Calculated properties

PBEsol, Reuss's bound at 300 K predicts that KBa7 in Im-3m, cubic has a PBEsol-calculated K_Reuss at room temperature of 7.9 GPa.

PBEsol, Reuss's bound at 300 K gives Ta2MoB2 in P4/mbm a PBEsol-calculated K_Reuss at room temperature of 289 GPa.

PBEsol, Reuss's bound at 300 K predicts that C40 NbSi2 in P6_222, hexagonal has a PBEsol-calculated K_Reuss at room temperature of 180 GPa. In the lab, it shows a bulk modulus of 191.5 GPa (single crystal, resonant ultrasound spectroscopy).

PBEsol, Reuss's bound at 300 K predicts that La4Ge3 in I-43d, cubic has a PBEsol-calculated K_Reuss at room temperature of 52.1 GPa.

PBEsol, Reuss's bound at 300 K gives Y2CH2 in P-3m1, trigonal a PBEsol-calculated K_Reuss at room temperature of 95 GPa.

PBEsol, Reuss's bound at 300 K gives LaPd2Ga2 in P4/nmm, tetragonal a PBEsol-calculated K_Reuss at room temperature of 105 GPa.

PBEsol, Reuss's bound at 300 K predicts that HgPb5Bi2 in I4/mmm has a PBEsol-calculated K_Reuss at room temperature of 43.9 GPa.

PBEsol, Reuss's bound at 300 K predicts that CdSnSb2 in P-4m2, tetragonal has a PBEsol-calculated K_Reuss at room temperature of 41.9 GPa.

PBEsol, Reuss's bound at 300 K gives Mg4CuTl5 in P4/m, tetragonal a PBEsol-calculated K_Reuss at room temperature of 36.1 GPa.